{"compound": "ordered Hf₀.₇₅Ti₀.₂₅Pt", "space_group": "Pm", "method": "r2SCAN", "DOS(E_F) (with SOC) [per eV per atom]": 0.55, "E_coh (SOC) [eV/atom]": 6.55}
{"compound": "LiCu₂SbS₄", "space_group": "I4̄2m", "method": "r2SCAN", "energy spacing of the two uppermost valence bands [eV]": 0.00}
{"compound": "Sr₂LaAl₂O₇", "space_group": "I4/mmm", "method": "r2SCAN", "calculated VBM–CBM gap [eV]": 0.00}
{"compound": "amorphous In74Hf21Sn5 oxide", "method": "r2SCAN+rVV10", "remark": "a learned potential made the glass", "harmonic c_V at 100 K [J g⁻¹ K⁻¹]": 0.152, "harmonic c_V at 150 K [J g⁻¹ K⁻¹]": 0.219, "harmonic c_V at 200 K [J g⁻¹ K⁻¹]": 0.271, "harmonic c_V at 250 K [J g⁻¹ K⁻¹]": 0.308, "harmonic c_V at 300 K [J g⁻¹ K⁻¹]": 0.335, "harmonic c_V at 400 K [J g⁻¹ K⁻¹]": 0.368}
{"compound": "Nb₆RhC₄", "space_group": "Cmcm", "method": "r2SCAN", "volume [Å³ per atom]": 13.0}
{"compound": "Rh₂Cu", "space_group": "P3̄m1", "method": "r2SCAN", "heat of formation [eV/atom]": 0.05}
{"compound": "CrTeS", "space_group": "P3m1", "method": "r2SCAN+rVV10", "wavelength of the reflectance dip [nm]": 410, "minimum reflectance of the dip [%]": 35}
{"compound": "V2TiZr2N5", "space_group": "R3m", "method": "SG4", "volume [Å³ per atom]": 9.9}
{"compound": "CrPd14In", "space_group": "P4/mmm", "method": "r2SCAN", "average volume of chromium atoms by Bader partitioning [Å3]": 10.8, "average volume of palladium atoms by Bader partitioning [Å3]": 15.5, "average volume of indium atoms by Bader partitioning [Å3]": 13.8}
{"compound": "Sn₅(BF₄)F₉", "space_group": "P2₁/c", "system": "Ge_B defect, in the growth that favours it most", "method": "r2SCAN+rVV10 with HSE06 band edges", "defect formation energy at the valence band maximum (q = +1) [eV]": -0.63, "defect formation energy at the valence band maximum (q = 0) [eV]": 1.19, "defect formation energy at the valence band maximum (q = -1) [eV]": 3.12}
{"compound": "B2 TiCo", "method": "revTPSS", "volume [Å³ per atom]": 12.9}
{"compound": "palladium sulfide", "space_group": "P6₃/mmc", "system": "-2% biaxial strain in the (0001) plane", "method": "LDA", "DOS within ~0.2 eV of E_F [states/eV per atom]": 0.472, "strain energy [meV per atom]": 6.820, "average in-plane stress (tensile positive) [GPa]": -3.342}
{"compound": "KCoFe(PO₄)₂", "space_group": "P2₁/c", "method": "HSE06", "calculated VBM–CBM gap [eV]": 3.00}
{"compound": "Eu₂Zn₂As₃", "space_group": "C2/m", "method": "r2SCAN", "interband imaginary permittivity ε″ at 3 eV": 12, "interband imaginary permittivity ε″ at 5 eV": 11}
{"compound": "TiWRu3Al3", "space_group": "Pmm2", "method": "HSE06", "calculated VBM–CBM gap [eV]": 0.00}
{"compound": "Ba8Pt7HfTe8O48", "space_group": "P312", "method": "r2SCANh", "calculated band-gap energy (incl. SOC) [eV]": 3.47, "density [g/cm3]": 6.63, "energy relative to the most stable decomposition products [meV per atom]": -2}
{"compound": "Na₃TbHfO₅", "space_group": "P2/c", "method": "r2SCAN", "density [g/cm3]": 6.29, "energy relative to the most stable decomposition products [meV per atom]": 15}
{"compound": "tungsten ditelluride", "space_group": "R3m", "method": "perturbation theory (r2SCAN)", "high-frequency dielectric constant used as input to AMSET": 14.3}
{"compound": "CuAu-type copper gallium sulfide", "expt.": "CuGaS2 (I-42d): band gap = 2.33 eV", "method": "HSE06", "calculated direct gap E_g,dir [eV]": 1.737}
{"compound": "Ag2CdSiTe4", "space_group": "I-42m", "system": "holes", "method": "r2SCAN+SOC", "remark": "The undoped crystal's own electrons and holes change the coefficient by 10 μV/K or more up to 10¹⁸ per cm³ at 600 K and up to 10¹⁹ at 900 K, and the second set's often at heavier doping and lower temperature too. Those values, of which some even have their sign reversed, hang on the gap, and on giving electrons and holes the same relaxation time. r2SCAN usually makes a gap too narrow. HSE06 gives these bands a gap of 0.90 eV", "peak thermoelectric power factor per relaxation time at 300 K for a thermopower magnitude of 100 μV/K or more [×10¹⁰ W/(m K² s)]": 5.4, "peak thermoelectric power factor per relaxation time at 600 K for a thermopower magnitude of 100 μV/K or more [×10¹⁰ W/(m K² s)]": 27}
{"compound": "seligmannite (PbCuAsS₃)", "expt.": "volume = 22.44 Å³/atom (diffraction)", "method": "revPBE", "volume [Å³ per atom]": 25.2}
{"compound": "CsBa2YI8", "space_group": "P2/m", "method": "r2SCAN+rVV10", "number of electrons in occupied 5p states per Cs atom": 6.0, "VBM-referenced center of mass of the occupied Cs 5p partial DOS [eV]": -7.25, "number of electrons in occupied 5p states per Ba atom": 6.0, "VBM-referenced center of mass of the occupied Ba 5p partial DOS [eV]": -12.61, "number of electrons in occupied 4d states per Y atom": 1.7, "number of electrons in occupied 5p states per I atom": 5.6}
{"compound": "CsRu(AsO₄)₂", "space_group": "P3̄", "method": "r2SCAN shifted to the HSE06 gap", "n_o(589 nm)": 2.21, "refractive index n in the crystallographic c direction at λ = 589 nm": 2.17}
{"compound": "strontium disilicide", "space_group": "P3̄m1", "method": "HISS", "DOS within ~0.2 eV of E_F [states/eV per atom]": 0.126}